Simulation summary

MACE-MPA-0 (machine-learned potential) predicts that NiAl2 in P-3m1 has a lowest zone-centre optic mode frequency (negative when imaginary) of 148.7 cm^-1.
HSE06 hybrid DFT gives hexagonal BaZnO2 in P63/mmc a calculated energy gap of 3.89 eV.
r2SCAN+rVV10 predicts that trigonal BiNbSiO6 in P312 has a volume of 12.0 Å^3/atom.
As measured, VF2 (tetragonal, P42/mnm) has a Curie-Weiss temperature of -80 K. r2SCAN+rVV10 fit to orders predicts that VF2 in P-31m (transition: Curie) has a paramagnetic Curie temperature θ_p by total-energy mapping of magnetic orders of -330 K.
DFT-LDA gives a 2D form of hexagonal BAs in P63/mmc (3 ML) (remark: doubtful: the reference from which the result counts may be unsound) a cleavage energy E_cl of 0.15 J/m^2.
DFT (PBEsol) gives rhombohedral YOF in R-3m (at 10 gigapascals) a lowest zone-centre optic mode frequency (negative when imaginary) of 144.0 cm^-1.
r2SCAN+rVV10 predicts that orthorhombic K3TeCl in Pnma has a formation energy from the elements of -1.60 eV atom⁻¹.
In the lab, W (Im-3m) shows a volume of 15.85 Å³/atom (298 K, diffraction). r2SCAN meta-GGA gives cubic W in Im-3m a volume of 16.0 Å^3/atom.
learned potential, on a structure that it relaxed and DFT didn't gives the (001) surface of YRu2P2 in I4/mmm a hydrogen adsorption energy predicted by a machine-learning interatomic potential on a structure optimised by the potential rather than by DFT of -0.47 eV, a ML-potential ΔE_ads(CH3) on the ML-relaxed, not DFT-relaxed, structure of 0.17 eV and a MLIP-predicted ΔE_H* − ΔE_CH3* on a structure relaxed with the MLIP only of -0.65 eV.
DFT (PBEsol) predicts that rhombohedral LiScS2 in R-3m ([1-100] axis strained uniaxially by +2.25%) has a longitudinal sound speed in the polycrystalline material of 6.261 km s⁻¹, a v_t (polycrystal) of 3.744 km s⁻¹ and an elastic-constant Debye temperature T_D of 475.4 K.
r2SCAN+rVV10 predicts that triclinic Bi(OH)F2 in P1 has a net magnetization of 0.00 μ_B/atom.
As measured, CuI (F-43m) has a highest zone-centre phonon of 133 cm⁻¹ (single crystal, 80 K, Raman). DFT (PBEsol) gives γ-CuI (remark: without LO-TO splitting) a highest Γ-point phonon frequency of 147 cm^-1.
r2SCAN+U gives triclinic Ba3La2Fe3O12 in P1 (remark: the magnetic order is undecided) a net magnetization of 0.30 μ_B/atom.
r2SCAN meta-GGA gives hexagonal delafossite CuScO2 (remark: without LO-TO splitting) a highest Γ-point phonon frequency of 745 cm^-1.
PBE+SOC gives rock-salt LiCl in Fm-3m an average electron effective mass of 0.47 m₀.
DFT (PBE) gives the tetragonal KMo2P2 (001) surface in I4/mmm an E_surf of 0.29 J/m^2.
DFT (PBE) predicts that tetragonal Rh3Te in P4/nmm has a maximum on-site magnetic moment of 0.18 μB, a magnetic polarization J of 0.05 T, a Fermi-level spin polarization magnitude of 10 % and a lowest energy among non-FM spin configurations, referenced to FM of 2 meV per magnetic atom.
r2SCAN meta-GGA gives TiTc2Si in Fm-3m a density ρ of 8.22 g/cm^3, a decomposition energy ΔE_d (compound minus competing phases) of 110 meV/atom, a cohesive energy per atom of 6.06 eV atom⁻¹ and a density of states at the Fermi energy of 0.95 per eV per atom.
r2SCAN+U predicts that Sr2NiTaO6 in I4/m (remark: the magnetic order is undecided) has a maximum on-site magnetic moment of 1.09 μB, a magnetic polarization J of 0.00 T, a Fermi-level spin polarization magnitude of 0.0 % and a lowest energy among non-FM spin configurations, referenced to FM of 0.0 meV per magnetic atom.
derived from perturbation theory for the dielectric response (r2SCAN) predicts that half-Heusler ZrPtSn has a largest principal refractive index of 3.93 and a largest principal Born effective charge of Zr of 2.57 e.
PET-OMAD-S (machine-learned potential) gives rhombohedral NaYS2 in R-3m an isotropic shear modulus μ (Hill approximation) of 32.07 GPa, a Young's modulus (Voigt–Reuss–Hill average) of 78.49 GPa, a C11 of 104.1 GPa, a C12 of 28.12 GPa, a C13 of 23.87 GPa and a C33 of 73.15 GPa.
PET-OMat-S (machine-learned potential) predicts that cubic RuCoSi in F-43m has a bulk elastic modulus of 166 GPa.
When As2Te3 (monoclinic, C2/m) is measured, the formation enthalpy is -37.7 kJ/mol (298.15 K). rev-vdW-DF2 predicts that As2Te3 in P-3m1 has a formation energy from the elements of 0.00 eV atom⁻¹.
DFT (PBEsol) gives cubic SrCd in Pm-3m an electronic density of states near the Fermi level (within about 0.2 eV) of 0.686 states/eV per atom and an average Fermi velocity of 5.816 10⁵ m/s.
G0W0 with the Bethe-Salpeter equation (from r2SCAN) gives pyrochlore Sc2Ge2O7 (remark: estimated for the indirect exciton, with the direct one at 5.67 eV) a calculated optical bandgap at the G0W0/BSE level of 5.57 eV.
vdW-DF-cx gives orthorhombic KBi in Imma a net magnetization of 0.00 μ_B/atom.
LDA against the same mixture gives TcAs in Pnma (compare: mixture) a formation energy with respect to competing phases (LDA) of 5 meV/atom.
r2SCAN meta-GGA gives LuCo3O6 in P212121 a formation energy from the elements of -1.96 eV atom⁻¹.
PBEsol with independent particles and PBEsol's gap predicts that monoclinic In2Se2S in Cc (gap: own, wavelength: 589, thickness: 500) has an IPA optical dielectric constant of 8.58.
As measured, PdAs2 (Pa-3) has a density of 7.94 g/cm³ (pyrite, 298 K). r2SCAN+rVV10 predicts that PdAs2 in Pa-3 has a density ρ of 7.86 g/cm^3, a decomposition energy ΔE_d (compound minus competing phases) of -113 meV/atom, a cohesive energy per atom of 3.88 eV atom⁻¹ and a density of states at the Fermi energy of 0.14 per eV per atom.
G₀W₀@r2SCAN gives orthorhombic TlPb2Nb3O10 in Pmc21 a calculated difference between the direct and fundamental G0W0 band gaps without excitonic effects of 0.58 eV.
PBEsol+DMFT at 600 K with a fixed double counting, paramagnetic predicts that hexagonal LuMn3B2 in P6/mmm (double counting: fixed, kelvin: 600) has a DMFT gap in the paramagnetic phase of 0.0 eV, a largest screened local moment along one axis from paramagnetic DMFT of 1.7 μB and a largest unscreened (instantaneous) local moment along one axis within DMFT of 2.45 μB.